Formula & Space group & Case & Method & Remark & Result \\
\hline
BaSi6ON8 & Imm2 & - & r²SCAN & - & rms displacement along one axis at 0 K (Ba) 0.042 Å; rms displacement along one axis at 0 K (Si) 0.038 Å; rms displacement along one axis at 0 K (O) 0.056 Å; rms displacement along one axis at 0 K (N) 0.051 Å \\
IrThBa$_2$O$_6$ & Fm$\bar{3}$m & - & r²SCAN & - & colour CIELAB (L*) 46; colour CIELAB (a*) -3; colour CIELAB (b*) -2; colour CIELAB (C*) 3 \\
ullmannite-type IrSbSe & - & V$_{Sb}$ defect & r2SCAN with HSE06 band edges & further charges may be stable & zero phonon line (hole capture at charge -1) 1.03 eV; relaxation energy (hole capture at charge -1) 0.07 eV; emission peak if radiative (hole capture at charge -1) 0.97 eV; emission width at 300 K (hole capture at charge -1) 0.14 eV \\
Ta$_2$AgTe$_4$ & Pm & - & r2SCAN+rVV10 & - & mean Bader basin volume (Ag) 23.2 Å³; mean Bader basin volume (Ta) 16.0 Å³; mean Bader basin volume (Te) 31.1 Å³ \\
Rb4Pu3HfSe8 & R-3m & - & r2SCAN+rVV10 & - & magnetic moment 1.00 μB/atom \\
AgPbH2Cl8 & P-1 & - & HSE06 & - & sizes of the largest moments within atomic spheres (Ag) 0.42 μB; sizes of the largest moments within atomic spheres (Cl) 0.12 μB \\
C12H20N6O2 & P-1 & - & HSE06 & - & calculated band gap 5.59 eV \\
hexagonal InFeO$_3$ & - & - & r2SCAN+U & - & bulk over shear modulus 2.52; longitudinal sound speed 6.84 km/s; transverse sound speed 3.49 km/s; mean sound speed 3.91 km/s; Debye temperature 510 K; minimum lattice thermal conductivity 1.5 W/(m K) \\
GaPt$_4$MgSc$_2$ & P4/mmm & - & r²SCAN & - & wavelength (dip in reflectance) 400 nm; reflectance (dip in reflectance) 36 % \\
Al$_3$InNi$_4$ & P4/mmm & - & LDA & - & calculated band gap 0.00 eV \\
Cu$_9$Pd$_2$Pt & P4/mmm & - & MACE-MPA-0 (machine-learned potential) & - & volume 12.9 Å³/atom \\
Al$_4$Ga$_3$PtSr$_2$ & P$\bar{4}$m2 & - & r²SCAN & - & volume 20.6 Å³/atom \\
AlFe$_2$ & I4/mmm & - & MEAM (force field) & - & elastic constant C11 159.7 GPa; elastic constant C12 178.8 GPa; elastic constant C13 88.02 GPa; elastic constant C33 236.1 GPa; elastic constant C44 75.32 GPa \\
RuSbS & P21/c & (010) surface & r2SCAN+rVV10 & - & surface ionization energy 4.89 eV \\
Cd4TeSe3 & P-43m & - & HSE06 + SOC & - & undoped Seebeck coefficient (900 K) -478 μV/K \\
ZrScY$_2$As$_4$ & P2/m & - & r²SCAN & - & electrons per atom (filled shells, As 4p) 4.0; band centre from the Fermi level (filled shells, As 4p) -3.19 eV \\
In$_2$TaTi$_3$ & P4/mmm & - & r²SCAN & - & electrons per atom (filled shells, Ti 3d) 2.9; band centre from the Fermi level (filled shells, Ti 3d) -1.30 eV; electrons per atom (filled shells, Ta 5d) 4.2; band centre from the Fermi level (filled shells, Ta 5d) -1.49 eV; electrons per atom (filled shells, In 5s) 1.1; band centre from the Fermi level (filled shells, In 5s) -6.19 eV \\
WNiLaNaO$_6$ & P2$_1$/m & Ca$_{Na}$ defect, 1 in 4 & r2SCAN0 & - & calculated widest gap near the Fermi level 3.579 eV; calculated gap between filled and empty levels 1.048 eV; net spin moment of the cell 7 μB; largest spin moment on one atom 1.790 μB \\
NaLuS$_2$ (sodium lutetium sulfide) & R$\bar{3}$m & Na$_{i}$ defect & DD-RSH-CAM & - & transition level above valence band (+1/0) 3.96 eV; transition level below conduction band (+1/0) 0.05 eV \\
Cs$_2$H$_2$SSe & Pm & on the lattice of Rb2H2SSe & PBEsol & - & mean electronic relative permittivity 3.427; long-wavelength refractive index (mean over directions) 1.851 \\
Ga2GeO5 & Pnnm & (011) surface, ending in O over GaO2, from the bulk band edges & HSE06 & - & surface ionization energy 8.72 eV \\
Fe$_2$Y$_4$Mg$_3$ & P2/m & - & r²SCAN & - & lattice constant a 7.561 Å; lattice constant b 3.780 Å; lattice constant c 8.273 Å; density 4.026 g/cm³; mean distance to the nearest neighbour 2.805 Å; β of the conventional cell 109.5 ° \\
NbNiZn2 & P4/mmm & - & r²SCAN & - & wavelength (dip in reflectance) 640 nm; reflectance (dip in reflectance) 43 % \\
V$_3$SrO$_7$ & Pmmn & - & N12 & - & largest spin moment on one atom 0.969 μB \\
NiCuI$_4$ & C2 & - & r2SCAN+U+rVV10 & - & site moments (Cu) -0.10 μB; site moments (Ni) 1.50 μB \\
C$_7$H$_{10}$NO$_6$P & P$\bar{1}$ & - & r2SCAN+rVV10 shifted to the HSE06 gap & - & refractive index at long wavelengths 1.70; electronic permittivity 2.88; refractive index at 589 nm 1.73; birefringence at long wavelengths 0.307; birefringence at 589 nm 0.346; Abbe number 27 \\
SnCd$_4$Se$_5$ & I4/mmm & - & r2SCAN+SOC & - & formation energy -0.60 eV/atom \\
Sn$_2$InMg$_3$ & Cmmm & - & r²SCAN & - & electrons per atom (filled shells, In 5s) 1.5; band centre from the Fermi level (filled shells, In 5s) -5.42 eV; electrons per atom (filled shells, In 5p) 2.7; band centre from the Fermi level (filled shells, In 5p) -3.22 eV; electrons per atom (filled shells, Sn 5s) 1.7; band centre from the Fermi level (filled shells, Sn 5s) -7.18 eV \\
Bi$_2$BaB$_4$O$_{10}$ & P2$_1$/c & Pr$_{Bi}$ defect, site 4e at 0.48 0.18 0.62 & r2SCAN with HSE06 band edges & further charges may be stable & zero phonon line (electron capture at charge +1) 3.88 eV; relaxation energy (electron capture at charge +1) 1.20 eV; mean phonon energy (electron capture at charge +1) 73 meV; lower bound on the Huang Rhys factor (electron capture at charge +1) 16.4; classical barrier to nonradiative capture (electron capture at charge +1) 1.50 eV; emission peak if radiative (electron capture at charge +1) 2.68 eV \\
ZrCaTeO$_6$ & P312 & - & a hybrid's calculation of manganese's light (HSE06 ΔSCF on r2SCAN+U's structure, scaled to measurement) & - & energy of Mn²⁺'s emission 2.446 eV \\
Ba3Fe3TaSi2O14 & P321 & - & r2SCAN+U & - & mean on site force constant (Ba) 100 N/m; mean on site force constant (Fe) 328 N/m; mean on site force constant (Ta) 443 N/m; mean on site force constant (Si) 712 N/m; mean on site force constant (O) 245 N/m \\
AlCr$_2$Hf$_2$C$_3$ & P6$_3$/mmc & - & PBEsol & - & magnetic moment 0.38 μB/atom \\